Calculated properties

At the DFT (r2SCAN) level, hexagonal MoP (+3% biaxial strain in the (10-10) plane) shows a lowest optical phonon at the zone centre (negative if imaginary) of 362.0 cm⁻¹. According to DFT (LDA), a two-dimensional (2D) nanosheet of SnSb₂Te₄ (R3̄m) (1 layer) has a cleavage energy of 0.3 J/m2. At the GFN1-xTB (tight binding) level, SnSi₃C₂Ge₂ (Pmm2) (+1.6% biaxial strain in the (001) plane) shows a volume of 17 Å³/atom. According to r2SCAN+rVV10, CsRu₄P₃ (P4/mmm) has a density of 6.80 g/cm³, an energy above competing phases of 80 meV/atom, a cohesive energy of 5.32 eV/atom and a states at Fermi level of 0.73 per eV per atom. According to DFT (r2SCAN), AuGa₂ (Fm3̄m) has a lowest optical phonon at the zone centre (negative if imaginary) of 137.6 cm⁻¹, an electron-phonon coupling constant λ of 0.570 and an electrons' mean free path at 300 K of 11.03 nm. In the lab, it shows an electron–phonon coupling constant of 0.442 (fluorite, single crystal, by McMillan's formula, from measured Tc, assuming mu* = 0.1). According to DFT (r2SCAN), Rb₂UF₆ (Cmcm) has a density of 5.46 g/cm³, an energy above competing phases of 9 meV/atom and a cohesive energy of 5.00 eV/atom. At the DFT (LDA) level, a two-dimensional (2D) nanosheet of SnSTe (two layers, parallel, Te over S) shows a density of states within about 0.2 eV of the Fermi level of 0.385 states/eV per atom. According to DFT (LDA), defect chalcopyrite CdGa2S4 (I-4) has a calculated band gap of 2.2 eV. Experiment gives it a band gap of 3.44 eV. According to r2SCAN+rVV10, ordered CrBr₀.₅Cl₁.₅ (Pm) has a formation energy of -1.3 eV/atom. At the PET-OMat-S (machine-learned potential) level, NaCl-type MgSe shows a volume of 21 Å³/atom. At the DFT (r2SCAN) level, RbLiOs₂O₆ (P6₃/mmc) shows a magnetic moment of 0.0 μB/atom. According to DFT (LDA), CaO has a volume of 13 Å³/atom. In experiments on it, the volume is 13.94 Å³/atom (298 K, diffraction). At the r2SCAN, harmonic level, L10 TiGa shows a lowest optical phonon at Γ (negative if imaginary) by r2SCAN of 202 cm⁻¹, a highest phonon at Γ without the LO shift by r2SCAN of 271 cm⁻¹, a lowest phonon among the waves that double the cell (negative if imaginary) by r2SCAN of 94 cm⁻¹, a most imaginary phonon (negative, or 0 if there is none) by r2SCAN of 0 cm⁻¹, a top of the phonon spectrum by r2SCAN of 331 cm⁻¹ and a mean phonon frequency by r2SCAN of 195 cm⁻¹. At the DFT (r2SCAN) level, Te at the As position (site 2 of 2) in Al₆As₄SbP (C222) (12.5% Te) shows a calculated widest gap near the Fermi level of 1.335 eV and a calculated gap between filled and empty levels of 0.000 eV. According to DFT-PBEsol, In2AlN3 (P-3m1) (-2.4% uniaxial strain along [0001]) has an elastic constant C13 of 118.9 GPa, an elastic constant C33 of 431.3 GPa, an elastic constant C44 of 126.2 GPa, an energy relative to the unstrained cell of 7.834 meV/atom, a uniaxial stress, positive in tension of -9.255 GPa and a Poisson's ratio (Hill average) of 0.261. At the DFT (r2SCAN) level, Lu₂CdTiO₆ (R3) shows a calculated band gap of 3.5 eV. At the PBE+D3(BJ) level, a two-dimensional (2D) nanosheet of MoSTe (R3m) (4 layers) shows a cleavage energy of 0.8 J/m2. According to DFT-PBEsol, Hf₂Au (I4/mmm) (+2.4% biaxial strain in the (001) plane) has a lattice constant a of 3.283 Å, a lattice constant c of 11.20 Å, a density of 15.24 g/cm³, a mean distance to the nearest neighbour of 2.943 Å, a shortest distance from Hf to its first shell of neighbours of 2.943 Å and a longest distance from Hf to its first shell of neighbours of 3.283 Å. Measurements on unstrained Hf2Au (I4/mmm) find a = 3.231, c = 11.606 Å (diffraction). According to DFT-PBEsol, defect chalcopyrite HgGa₂Se₄ (I4̄) has an elastic constant C13 of 30.57 GPa, an elastic constant C33 of 54.57 GPa, an elastic constant C44 of 29.53 GPa, a Poisson's ratio (Hill average) of 0.266, a longitudinal speed of sound in a polycrystal of 3.217 km/s and a transverse speed of sound in a polycrystal of 1.816 km/s. At the DFT (r2SCAN) level, CaYPt₂ (Fm3̄m) shows a density of 10.36 g/cm³, an energy above competing phases of 43 meV/atom, a cohesive energy of 5.52 eV/atom and a states at Fermi level of 0.42 per eV per atom. At the r2SCAN+rVV10 level, NaTaKr2Cl6 (Fm-3m) shows a formation energy of -1.4 eV/atom. According to DFT-PBE, Ti₃Ta₃P₂ (Fmm2) has a volume of 16 Å³/atom. At the r2SCAN+rVV10 level, KCo₂TeO₆ (P6₃22) shows a density of 4.43 g/cm³ and a cohesive energy of 4.45 eV/atom. According to DFT-PBEsol, BeZnS₂ (P4̄m2) (-3.6% uniaxial strain along [100]) has a lattice constant c of 5.246 Å, a density of 3.530 g/cm³, a mean distance to the nearest neighbour of 2.152 Å, a shortest distance from Zn to its first shell of neighbours of 2.285 Å, a longest distance from Zn to its first shell of neighbours of 2.292 Å and a mean transverse strain of 0.908 %.